Mg0.378Zn0.622Se (space group F-43m), random alloy by r²SCAN+rVV10 → V/N 23.7 Å^3/atom
K₄HgF₆ (space group R3̄c) by DFT-r2SCAN → V/N 17.9 Å^3/atom
BiSeBr (space group P2₁/m) by r²SCAN+D3(BJ)-ATM → V/N 32.3 Å^3/atom
YAuPd4 (space group F-43m) by DFT-r2SCAN → V/N 17.4 Å^3/atom
CaLa₂Li₃ (space group P4/mmm) by DFT-PBEsol → V/N 28.5 Å^3/atom
KCu2Mg2V3O12 (space group C2/c) by r²SCAN+U → V/N 12.3 Å^3/atom; vs expt.: volume 12.31 Å³/atom (diffraction)
Sc₃Bi₂Se (space group Fddd) by DFT-r2SCAN → V/N 24.8 Å^3/atom
MgLaZn₂Ge₂ (space group P3̄m1) by DFT-r2SCAN → V/N 19.9 Å^3/atom
CuMnVO₄ (space group Cmcm) by DFT-r2SCAN → V/N 11.4 Å^3/atom; vs expt.: volume 11.67 Å³/atom (293 K, diffraction)
NbSi₂O₆ (space group P3̄1m) by SCAN+rVV10 → V/N 9.1 Å^3/atom
Li₂Sn(OH)₆·2H₂O (space group P2₁/c) by DFT-r2SCAN → V/N 8.2 Å^3/atom; vs expt.: volume 8.04 Å³/atom (100 K, diffraction)
Cs₂CdO₂ (space group I4/mmm) by DFT-PBEsol → V/N 27.3 Å^3/atom